First-principles data

[r2SCAN with spin-orbit coupling] SrThCu2Sn2 in No. 164: E_inv (r2SCAN, negative for inverted bands) = -0.01 eV
[PBEsol+D3(BJ)] antifluorite Li2Te: volume per atom = 21.2 Å³/atom [measured: volume 22.93 Å³/atom (diffraction)]
[DFT-r2SCAN] hardystonite (Ca2ZnSi2O7): m*_DOS,e = 0.48 m_e, lightest principal electron mass = 0.46 m_e, effective electron mass mn* in the direction of largest mass = 0.55 m_e, splitting between the lowest and next conduction bands at the conduction band minimum = 1.71 eV, hole DOS mass = 4.00 m_e, hole effective mass in the lightest direction = 2.10 m_e
[r2SCAN+rVV10] NiIr7 in No. 187: ρ_calc = 21.26 g/cc, decomposition energy (negative if stable) = 36 meV/atom, atomization energy per atom = 7.23 eV/atom, density of states at the Fermi energy = 1.03 per eV per atom
[r2SCAN+rVV10] Rb2CrCl6 in No. 139: ρ_calc = 3.12 g/cc, decomposition energy (negative if stable) = 28 meV/atom, atomization energy per atom = 3.27 eV/atom
[DFT-r2SCAN] RaSrSnO4 in No. 39: ρ_calc = 7.25 g/cc, decomposition energy (negative if stable) = 32 meV/atom, atomization energy per atom = 5.09 eV/atom
[DFT-r2SCAN] RbTaO3 in No. 160 (remark: without LO-TO splitting): highest phonon wavenumber at q = 0 (without LO–TO splitting) = 532 1/cm
[DFT-PBE] V6GaSi in No. 200: maximum local magnetic moment = 0.12 μB, magnetization = 0.12 T, absolute value of the spin polarization at EF = 5 %, energy gain of the FM state over the most stable alternative spin configuration = 1 meV per magnetic atom
[DFT-PBE] YPt2Ga in P63/mmc: B0 = 130 GPa
[r2SCAN+rVV10] LiYZnPo3 in No. 36: ρ_calc = 6.70 g/cc, decomposition energy (negative if stable) = 62 meV/atom, atomization energy per atom = 3.36 eV/atom
[DFT-PBEsol] rock salt NbC, ε_biax = -0.8% in the (111) plane: lattice constant a = 4.435 angstrom, ρ_calc = 7.991 g/cc, ⟨dNN⟩ = 2.217 angstrom, minimum distance from Nb to its nearest neighbors = 2.217 angstrom, longest Nb bond length in the first coordination shell = 2.217 angstrom, strain perpendicular to the (111) plane = 0.583 % [measured: unstrained NbC (Fm-3m): a = 4.47 Å (298 K), density 7.78 g/cm³ (theoretical density)]
[DFT-r2SCAN] Li2CaSiO4 in No. 121, (100) face, slab thickness = 5.0 Å: surface IP = 6.83 eV
[DFT-PBEsol] TiAu2Al in No. 225, at the lattice parameters of ScAu2Al (remark: doubtful): ⟨vF⟩ = 4.018 10⁵ m/s
[r2SCAN+rVV10] Tl3SeI in Cmcm: enthalpy of formation = -0.48 eV/atom
[r2SCAN+rVV10] Mn3NiN in P4/nmm: maximum local magnetic moment = 3.46 μB, magnetization = 0.00 T, absolute value of the spin polarization at EF = 0.0 %, energy gain of the FM state over the most stable alternative spin configuration = -232 meV per magnetic atom
[DFT-PBEsol] Sr3NBi in Pm-3m: G_VRH = 39.62 GPa, VRH Young's modulus = 93.03 GPa, elastic tensor component C11 = 103.3 GPa, elastic tensor component C12 = 19.67 GPa, elastic tensor component C44 = 38.23 GPa